Computed values

Crystal	Symmetry	Case	Method	Remark	Result	expt.
Sc2S3	C2/m, no. 12	Hf_Sc, site 4g at 0 0.33 0	r2SCAN with HSE06 band edges	-	(+1/0) level relative to the valence band maximum 1.90 eV; (+1/0) level's depth below the conduction band minimum 0.01 eV	-
Ta4MnCo	I422, no. 97	-	DFT-r2SCAN	-	calculated VBM–CBM gap 0.00 eV	-
Y4Au2Zn	R-3m, no. 166	-	DFT-r2SCAN	-	C11 112 GPa; C12 54.7 GPa; C13 48.6 GPa; C33 100 GPa; C44 35.5 GPa; C14 5.7 GPa	-
TiVGeC	P63mc	-	DFT-r2SCAN	-	CIELAB lightness 75; CIELAB a* -1; b* (CIELAB color) 2; chroma C* 3	-
(010) InSe surface	Cc, no. 9	-	DFT-r2SCAN	-	surface energy per unit area 0.33 J/m^2	-
Na2ZrGeTe4	P2/m, no. 10	-	r2SCAN+rVV10	-	cell volume per atom 28.7 Å³/atom	-
Nb2Se3	P3m1, no. 156	-	r2SCAN+rVV10	-	unscreened Drude plasma energy 2.26 eV; lowest unscreened intraband plasma energy over electric-field directions 0.87 eV; lowest plasmon frequency 21.06 eV; solar absorptance at zero transmittance 57 %; visible transmittance T_vis at a film thickness of 10 nm 36 %; hyperbolic spectral bandwidth Δ(ħω) 0.12 eV	-
Tl2Se2O5	P1, no. 1	-	DFT-r2SCAN	-	Tl 6s orbital occupancy per atom 1.9; occupied Tl 6s band centre relative to the VBM -2.67 eV; Tl 6p orbital occupancy per atom 0.6; occupied Tl 6p band centre relative to the VBM -2.56 eV; Se 4p orbital occupancy per atom 2.2; occupied Se 4p band centre relative to the VBM -4.80 eV	-
MgLa2Zn4In3	C222, no. 21	Ag_In (4-fold site), 1 in 9	DFT-HSE06	-	DOS within ~0.4 eV of E_F 0.375 states/eV per atom	-
CaV4O11	C2/m, no. 12	-	DFT-HSE06	-	calculated minimum direct band gap 3.59 eV	-
In2AlBi3	Cm, no. 8	-	PET-OMAD-S (machine-learned potential)	without LO-TO splitting	highest-frequency Γ mode without LO–TO splitting 181 1/cm	-
Zr6MoRh5	Cmmm	-	DFT-r2SCAN	-	nearest-neighbour Zr–Mo distance 2.84 angstrom; nearest-neighbour Zr–Rh distance 2.84 angstrom	-
vacancy-ordered double perovskite Cs2TeBr6	-	-	DFT-HSE06	-	calculated VBM–CBM gap 2.86 eV	optical gap = 2.68 eV (powder, UV-visible absorption)
Na5Y4Si4O16F	I-4, no. 82	valence-band holes	HSE06+SOC	The holes are so heavy that they may hop rather than move in bands, which the calculation assumes	S at carrier concentration 1e+18 cm⁻³ and T = 900 K 867 uV/K; S at carrier concentration 1e+19 cm⁻³ and T = 900 K 668 uV/K; S at carrier concentration 1e+20 cm⁻³ and T = 900 K 470 uV/K; S at carrier concentration 1e+21 cm⁻³ and T = 900 K 271 uV/K	-
PdSO4	C2/c, no. 15	-	r2SCAN+SOC	The undoped crystal's own electrons and holes change the coefficient by 10 μV/K or more up to 10¹⁸ per cm³ at 900 K, and the second set's often at heavier doping and lower temperature too. Those values hang on the gap, and on giving electrons and holes the same relaxation time. r2SCAN usually makes a gap too narrow. HSE06 gives these bands a gap of 3.15 eV; The holes are so heavy that they may hop rather than move in bands, which the calculation assumes	intrinsic electrical conductivity in the most conductive direction divided by the relaxation time at 900 K 0.0021 ×10¹⁸ per Ω m s; undoped electrical conductivity over relaxation time along the second principal axis at 900 K 0.0014 ×10¹⁸ per Ω m s; relaxation-time-normalized conductivity at 900 K (undoped, third-highest principal value) 0.00068 ×10¹⁸ per Ω m s	-
TaAgAl2	P4/mmm	-	DFT-r2SCAN	-	⟨q_Bader⟩(Ta) -0.15 e; ⟨q_Bader⟩(Ag) -1.21 e; ⟨q_Bader⟩(Al) 0.68 e	-